{"compound": "LaMgPd₄Sn₂", "space_group": "#166", "method": "DFT (r2SCAN)", "hyperbolic bandwidth [eV]": 0.00, "average interband dielectric loss factor ε″ over the 800–2500 nm band": 27}
{"compound": "Mg2Pd2In3", "space_group": "C2/m", "method": "DFT (r2SCAN)", "ΔEf [eV atom⁻¹]": -0.5}
{"compound": "Ca₂AuAl₇", "space_group": "#115", "method": "DFT (r2SCAN)", "ωp [eV]": 4.17, "r.m.s. Fermi speed [×10⁵ m/s]": 8.44, "figure of merit ρ0λ [×10⁻¹⁶ Ω m²]": 24.8, "smallest intraband plasma frequency [eV]": 1.70, "maximum plasma frequency [eV]": 4.96, "resistivity–mean free path product along the best axis [×10⁻¹⁶ Ω m²]": 17.8}
{"compound": "YScRuIr", "space_group": "#216", "method": "DFT (r2SCAN)", "remark": "metallic, and in good metals electrons carry most of the heat", "B/G": 2.23, "vl [km/s]": 4.89, "speed of sound (transverse waves) [km/s]": 2.59, "Debye velocity [km/s]": 2.90, "Debye characteristic temperature [K]": 329, "minimum lattice thermal conductivity κ_min [W/m·K]": 0.82}
{"compound": "hafnium ditelluride (HfTe₂)", "space_group": "#186", "method": "r2SCAN+rVV10", "lowest optical phonon frequency at Γ (imaginary shown as negative) [cm⁻¹]": 16.27}
{"compound": "C11H10Cl2N4OZn", "space_group": "Fdd2", "method": "r2SCAN and r2SCAN+rVV10", "remark": "signs depend on the cell's orientation", "lattice-mediated part of the Pockels coefficient r33 [pm/V]": 2.75, "lattice-mediated part of the Pockels coefficient r13 [pm/V]": 1.43, "lattice-mediated part of the Pockels coefficient r51 [pm/V]": 1.14, "lattice-mediated part of the Pockels coefficient r23 [pm/V]": -1.09, "lattice-mediated part of the Pockels coefficient r42 [pm/V]": -0.75}
{"compound": "half-Heusler ZrRhSb", "system": "p-type conduction", "method": "HSE06+SOC", "Seebeck coefficient α for a doping density of 1e+18/cm³ at 300 K [μV K⁻¹]": 501, "Seebeck coefficient α for a doping density of 1e+19/cm³ at 300 K [μV K⁻¹]": 307, "Seebeck coefficient α for a doping density of 1e+20/cm³ at 300 K [μV K⁻¹]": 138, "Seebeck coefficient α for a doping density of 1e+21/cm³ at 300 K [μV K⁻¹]": 49}
{"compound": "NaErO₂", "space_group": "#15", "method": "DFT (r2SCAN)", "1D u_rms(Na) at 0 K [Å]": 0.063, "1D u_rms(Er) at 0 K [Å]": 0.029, "1D u_rms(O) at 0 K [Å]": 0.055}
{"compound": "SrCrCmZrO6", "space_group": "R3m", "method": "r2SCAN+U shifted to the HSE06 gap", "long-wavelength limit of the optical refractive index n∞": 2.05, "clamped-ion dielectric permittivity ε(∞)": 4.20, "optical constant n at 589 nm": 2.09, "long-wavelength birefringence": 0.022, "birefringence at 589 nm": 0.022, "Abbe number Vd": 42}
{"compound": "chalcopyrite CdGeP2", "space_group": "I-42d", "measured": "band gap 1.72 eV, density 4.48 g/cm³ (chalcopyrite)", "method": "hybrid DFT (HSE06)", "calculated minimum direct energy gap [eV]": 1.68, "ρ_calc [g cm⁻³]": 4.56}
{"compound": "Sc₂PdAg", "space_group": "#225", "method": "DFT-PBEsol", "lowest optical phonon frequency at Γ (imaginary shown as negative) [cm⁻¹]": 65.35}
{"compound": "C5H13NO", "space_group": "P212121", "method": "r2SCAN+rVV10", "energy spacing of the two uppermost valence bands [eV]": 0.00}
{"compound": "zirconium disulfide (ZrS₂)", "space_group": "#166", "system": "Nb_Zr", "method": "hybrid DFT (HSE06)", "charge-state transition level (0/+) referenced to the VBM [eV]": 0.96, "charge-state transition level (0/+) under the CBM [eV]": 0.67, "charge-state transition level (-/0) referenced to the VBM [eV]": 1.58, "charge-state transition level (-/0) under the CBM [eV]": 0.06}
{"compound": "O3-NaRhO₂", "method": "DFT (r2SCAN)", "rms displacement of Na along c at 298 K [Å]": 0.088, "rms displacement of Na perpendicular to c at 298 K [Å]": 0.091, "rms displacement of Rh along c at 298 K [Å]": 0.062, "rms displacement of Rh perpendicular to c at 298 K [Å]": 0.048, "rms displacement of O along c at 298 K [Å]": 0.073, "rms displacement of O perpendicular to c at 298 K [Å]": 0.066}
{"compound": "Fd3̄m NdMg₂(110) on an Ia3̄ Dy₂O₃(110) substrate", "method": "r2SCAN+rVV10", "remark": "this method failed a lab check: work of separation", "work of separation [J m⁻²]": 1.43}
{"compound": "Na₃ReO₄", "space_group": "#121", "method": "r2SCAN0", "calculated smallest valence-to-conduction band gap at the same k-point [eV]": 4.205}